formula  space group  case  method  remark  result  experiment
w-BN  P63mc  -  HSE06+D3(BJ)  -  theoretical smallest direct gap 9.970 eV  BN (hexagonal (layered), P63/mmc): smallest direct gap = 6.42 eV (film, 300 K, photocurrent excitation spectroscopy)
yttrium iron aluminum germanide (Y₂FeAl₄Ge₂)  I4/mmm  -  r²SCAN  -  volume 18.6 Å³ per atom  -
gallium aluminum nitride (GaAl₂N₃)  I4/mmm  +2% axial strain in the [100] direction  rev-vdW-DF2  doubtful  mean electron effective mass 0.36 electron masses  -
rock-salt YN  Fm-3m  Zr substituting for Y, 12.5% Zr  r²SCAN  -  lattice constant a 4.847 Å; mean distance from the doped site to its 6 nearest neighbours 2.344 Å; change in volume per atom -3.020 %  -